Simulation summary

When stannite Ag2ZnGeSe4 is calculated with BEEF-vdW, the average volume per atom is 26.5 Å3/atom. When WRu6Ti5 (Cmmm, orthorhombic) is calculated with r²SCAN+SOC, the average volume per atom is 14.5 Å3/atom. We ran HSE06+D3(BJ) on NbWMoSe6 (Cm) (at 1 GPa) and found that its average volume per atom is 18.8 Å3/atom. When RbAg3Te2 (P-3m1, trigonal) is calculated with LDA (remark: doubtful: it relaxed to a cell whose proportions differ from the given one's by over 8%), the average volume per atom is 31.1 Å3/atom. As measured, RbAg3Te2 (C2/m) has a volume of 28.47 Å³/atom (diffraction). When FePd2Cu5 (Pbam) is calculated with r²SCAN, the average volume per atom is 12.5 Å3/atom. When AlHf4N2S (P-6m2, hexagonal) is calculated with r²SCAN, the average volume per atom is 15.0 Å3/atom. We ran PET-OMat-S (machine-learned potential) on MnCoNiIn (F-43m, cubic) and found that its average volume per atom is 13.6 Å3/atom. We ran PET-MAD-S 1.6+D3(BJ) (machine-learned potential) on ZnSe (R3m, rhombohedral) and found that its average volume per atom is 22.4 Å3/atom. Measurements on ZnSe (F-43m) find a volume of 22.76 Å³/atom (diffraction).